Simulation summary

With HSE06, we obtain for CoRh2SeS3 (R-3m) an electronic density of states near the Fermi level (within about 0.4 eV) of 0.474 states/eV per atom.

Calculations on K$_5$P$_2$Rb (P3m1) (under biaxial strain of -0.75% in the (0001) plane) with Hartree-Fock (remark: without LO-TO splitting) yield a highest optical phonon frequency at Γ of 181 1/cm.

Calculations on γ-Si3N4 (Fd-3m) with r²SCAN (remark: without LO-TO splitting) yield a highest optical phonon frequency at Γ of 981 1/cm. As measured, Si3N4 (P63/m) has a highest zone-centre phonon of 1047 cm⁻¹ (Raman).

With r²SCAN, we obtain for the 121Sb Mössbauer parameters of InNi$_2$SbZr$_2$ (I$\bar{4}$2d) an antimony isomer shift referenced to InSb of 2.68 mm/s, an eQV_zz(Sb) of -0.94 mm/s, a main component V$_{zz}$ of the EFG tensor at Sb of 2.14 ×10²¹ V/m² and an antimony electric field gradient (EFG) asymmetry parameter of 0.00.

Calculations on K$_2$NpPd$_2$S$_4$ (C2/m) with r²SCAN yield a mean net atomic charge of K from Bader analysis of 0.82 e, a mean net atomic charge of Pd from Bader analysis of 0.15 e, a mean net atomic charge of Np from Bader analysis of 1.96 e and a mean net atomic charge of S from Bader analysis of -0.97 e.

With HSE06, we obtain for N$_\text{O}$–V$_\text{O}$ in cubic yttrium(III) oxide (Ia$\bar{3}$) (remark: N_O–v_O(+6) has rearranged away from the named sites; N_O–v_O(+6) may not be converged) an E$_{bind}$ (N$_\text{O}^{+4}$ + V$_\text{O}^{+2}$ ⇌ (N$_\text{O}$–V$_\text{O}$)$^{+6}$, positive means attraction) of -2.26 eV.

Calculations on β-tridymite SiO2 (P63/mmc) with r²SCAN yield a Si 3p orbital occupancy per atom of 0.9, a DOS-weighted average of E − E$_{VBM}$ over occupied Si 3p states of -4.82 eV, an O 2p orbital occupancy per atom of 5.2 and a DOS-weighted average of E − E$_{VBM}$ over occupied O 2p states of -2.89 eV.

Calculations on Ag$_2$Au$_2$La (C2/m) with r²SCAN yield a formation energy per atom of -0.46 eV atom⁻¹.